With HSE06, we obtain for rhombohedral LiNi₂IO₆ [No. 146] a calculated energy band gap of 3.76 eV.
With r²SCAN, we obtain for orthorhombic HfIrGe [No. 62] (spin-unpolarized) a bulk modulus B of 211 GPa.
With SevenNet-0 (machine-learned potential), we obtain for orthorhombic HHgOF [No. 31] a mean atomic volume of 12.9 Å³ per atom. In the lab, HHgOF (P212121) shows a volume of 12.59 Å³/atom (diffraction).
Calculations on Ca3Sb2S4Te2 [R-3m] (-0.75% biaxial strain in the (0001) plane) with HSE06+D3(BJ) yield a lowest ω_opt(Γ) (< 0 if imaginary) of 30.01 cm^-1.
With r²SCAN, we obtain for orthorhombic CaZn₂Ti₂O₇ [No. 44] a highest polar LO phonon frequency of 833 cm^-1.
Calculations on CaCuScTe3 [Pnma] with r²SCAN+rVV10 yield a calculated energy band gap of 0.45 eV.
With r²SCAN, we obtain for orthorhombic MnInZrS₃ [No. 63] a PDOS(E_F) of manganese 3d orbitals per eV per atom of Mn of 0.36, a PDOS(E_F) of indium 5s orbitals per eV per atom of In of 0.023, a PDOS(E_F) of indium 5p orbitals per eV per atom of In of 0.13, a PDOS(E_F) of zirconium 4d orbitals per eV per atom of Zr of 0.82 and a PDOS(E_F) of sulfur 3p orbitals per eV per atom of S of 0.056.
With r²SCAN, we obtain for hexagonal Ta₂BSb [No. 194] a mean Bader basin volume V_Bader of Ta of 14.0 Å3, a mean Bader basin volume V_Bader of B of 12.8 Å3 and a mean Bader basin volume V_Bader of Sb of 24.4 Å3.
With r²SCAN+rVV10, we obtain for TlPuSe4 [P4/nbm] a hull distance of 21 meV/atom, a cohesive energy of the solid of 3.76 eV per atom, a mass density of 7.81 g/cm^3 and a heat of formation with spin-orbit effects included of -0.904 eV per atom.
With PET-OMat-S (machine-learned potential), we obtain for tetragonal CrAl₃ [No. 139] a Voigt–Reuss–Hill shear modulus of 82.07 GPa, a Young's modulus (Voigt–Reuss–Hill average) of 196.7 GPa, a Poisson's ratio from the Hill-averaged bulk and shear moduli of 0.198, a polycrystalline longitudinal sound velocity of 7.566 km/s, a shear sound speed (polycrystalline) of 4.641 km/s and a Debye temperature (elastic) of 625.7 K.
With HSE06, we obtain for CsYHgF6 [P312] (+2% uniaxial strain along [0001], other dimensions held) a calculated direct band gap of 5.424 eV.
Calculations on kesterite AgCuZnSnSe₄ with HSE06 yield a mean atomic volume of 25.0 Å³ per atom.
With r²SCAN, we obtain for tetragonal PdAuZn [No. 107] a stiffness coefficient c11 of 162 GPa, a stiffness coefficient c12 of 153 GPa, a stiffness coefficient c13 of 145 GPa, a stiffness coefficient c33 of 169 GPa, a stiffness coefficient c44 of 67.4 GPa and a stiffness coefficient c66 of 53.7 GPa.
Calculations on trigonal Cs₃Rb(SeO₃)₂ [No. 164] with r²SCAN+rVV10 yield a calculated energy band gap of 4.56 eV.
With r²SCAN, we obtain for B2 ScCd [No. 221] a plasma energy of 4.41 eV, an RMS Fermi velocity of 4.51 ×10⁵ m/s and a ρλ of 11.8 ×10⁻¹⁶ Ω m².
With BEEF-vdW, we obtain for monticellite (CaMgSiO4) [Pnma] a bulk modulus B of 97 GPa. In experiments on CaMgSiO4 (Pnma), the bulk modulus is 113 GPa (monticellite, 300 K).